Simulation summary

palladium copper antimonide Pd<sub>6</sub>CuSb (#12) | r2SCAN | bulk modulus: 171 GPa
Cu<sub>2</sub>SiS<sub>3</sub> (#36) | HSE06 | calculated smallest direct gap: 2.608 eV; vs observed: Cu2SiS3 (Cc): band gap 2.56 eV (powder)
Ba3Al(BO3)3 (R-3), O vacancy, site 18f at 0.04 0.14 0.38 | r²SCAN with HSE06 band edges | zero phonon line (hole capture at charge 0): 3.56 eV | relaxation energy (hole capture at charge 0): 1.54 eV | mean phonon energy (hole capture at charge 0): 86 meV | classical barrier to nonradiative capture (hole capture at charge 0): 0.65 eV | emission peak if radiative (hole capture at charge 0): 2.01 eV | emission width at 300 K (hole capture at charge 0): 0.89 eV
Ti<sub>6</sub>Pd<sub>7</sub>Al<sub>16</sub> intermetallic (#225) | r2SCAN | highest phonon frequency: 408 cm-1 | mean phonon frequency: 231 cm-1 | Debye temperature of the mean phonon frequency: 443 K | widest phonon gap: 0 cm-1 | zero point energy: 42.9 meV/atom | isochoric specific heat at 298 K: 0.440 J/(g K)
ZrAu<sub>6</sub>In intermetallic (#12) | r2SCAN | shear modulus: 28.6 GPa | Young's modulus: 80.3 GPa | Poisson ratio: 0.40 | density: 15.7 g/cm³ | hydrostatic bulk modulus: 138 GPa | universal anisotropy index: 0.97
magnesium zinc selenide MgZnSe<sub>2</sub> (#26) | r²SCAN+rVV10 with HSE06 band edges | p type limit above valence band: 0.03 eV | n type limit below conduction band: -0.05 eV
indium aluminum arsenide In<sub>3</sub>Al<sub>2</sub>As<sub>5</sub> (#160), ε_[0001] = +3%, uniaxial | MACE-MPA-0 (machine-learned potential) (remark: without LO-TO splitting) | highest zone-center phonon frequency: 321 cm-1
hafnium zirconium niobium sulfide Hf<sub>2</sub>ZrNbS<sub>8</sub> (#6) | r²SCAN+rVV10+SOC | formation energy: -1.69 eV/atom
Sr<sub>3</sub>Pd<sub>2</sub>Al<sub>2</sub> intermetallic (#57) | r2SCAN | field gradient Vzz (Pd): 10.5 ×10²¹ V/m² | field gradient's asymmetry (Pd): 0.81 | quadrupole coupling size (Pd): 167 MHz | highest NQR line (Pd): 45.6 MHz
scandium tin oxide Sc<sub>4</sub>SnO<sub>8</sub> (#12) | SevenNet-l3i5 (machine-learned potential) | volume: 13.2 Å³/atom
RbKTlFeO<sub>4</sub> (#82) | PBEsol0 (remark: not the ground state) | largest spin moment on one atom: 4.067 μB
Pd<sub>3</sub>PtZn<sub>6</sub> intermetallic (#11) | r2SCAN | mean Bader charge (Pd): -0.52 e | mean Bader charge (Pt): -0.85 e | mean Bader charge (Zn): 0.40 e
CrVO4-type FeVO<sub>4</sub> | r²SCAN+U and HSE06 | electronic permittivity: 4.74 | ionic permittivity: 9.75 | refractive index: 2.18 | birefringence: 0.056 | reflectance below the gap: 0.137 | electronic polarisability: 9.49 Å³ per formula unit
dysprosium copper arsenide DyCuAs<sub>2</sub> (#129) | r2SCAN | plasma frequency: 5.38 eV | rms Fermi velocity: 10.9 ×10⁵ m/s | resistivity times mean free path: 20.4 ×10⁻¹⁶ Ω m² | lowest plasma frequency: 1.22 eV | highest plasma frequency: 6.54 eV | resistivity times mean free path along best axis: 13.9 ×10⁻¹⁶ Ω m²
manganese titanium vanadium selenide MnTiVSe<sub>4</sub> (#8), calculated at 600 K | r2SCAN | lattice thermal conductivity (a): 1.1 W/(m K) | lattice thermal conductivity (b): 2.0 W/(m K) | lattice thermal conductivity (c): 1.5 W/(m K)
Al on BAs(110) | r²SCAN with HSE06 band edges (remark: this method failed a lab check: a barrier's change between two contacts on one III–V crystal; this method failed a lab check: a barrier's change between two nitrides or other such compounds on Si or Ge) | electron barrier: 1.57 eV | hole barrier: 0.20 eV
HfTiRh<sub>6</sub> intermetallic (#123) | r2SCAN (remark: metallic, and in good metals electrons carry most of the heat) | electronic thermal conductivity by Wiedemann Franz at 300 K: 53 W/(m K) | bulk over shear modulus: 1.91 | longitudinal sound speed: 5.88 km/s | transverse sound speed: 3.27 km/s | mean sound speed: 3.64 km/s | Debye temperature: 444 K | minimum lattice thermal conductivity: 1.2 W/(m K)
gallium selenide GaSe (#12) | r²SCAN+rVV10 shifted to the HSE06 gap | calculated onset above band gap: 0.18 eV | onset of direct absorption at 10 per μm: 3.23 eV | direct absorption at 589 nm: 0.00 per μm | efficiency of an ideal solar cell 0.5 μm thick by direct absorption: 14.7 %
rhombohedral LiRhO<sub>2</sub>(0001) covered by fluorite-type NiSi<sub>2</sub>(111), fit 2 | r²SCAN+rVV10 (remark: this method failed a lab check: work of separation) | work of separation: 0.593 J/m²
IrGa3 (P42/mnm), (100) surface, ending in 2 Ga over 2 Ga and Ir, from the bulk band edges | r2SCAN | surface ionization energy: 4.51 eV
iridium selenide IrSe<sub>2</sub> (#62) | r2SCAN | bulk modulus: 117 GPa
Lu7YO12 (I212121) | r2SCAN | rms displacement at 298 K (Lu, a): 0.061 Å | rms displacement at 298 K (Lu, b): 0.061 Å | rms displacement at 298 K (Lu, c): 0.061 Å | rms displacement at 298 K (Y, a): 0.061 Å | rms displacement at 298 K (Y, b): 0.061 Å | rms displacement at 298 K (Y, c): 0.060 Å
Hf2Rh5PtB (I4mm) | r2SCAN | shear modulus: 107 GPa | Young's modulus: 282 GPa
calcium silver vanadium oxide CaAgVO<sub>4</sub> (#62) | r2SCAN | mean on site force constant (Ag): 58 N/m | mean on site force constant (Ca): 120 N/m | mean on site force constant (V): 755 N/m | mean on site force constant (O): 219 N/m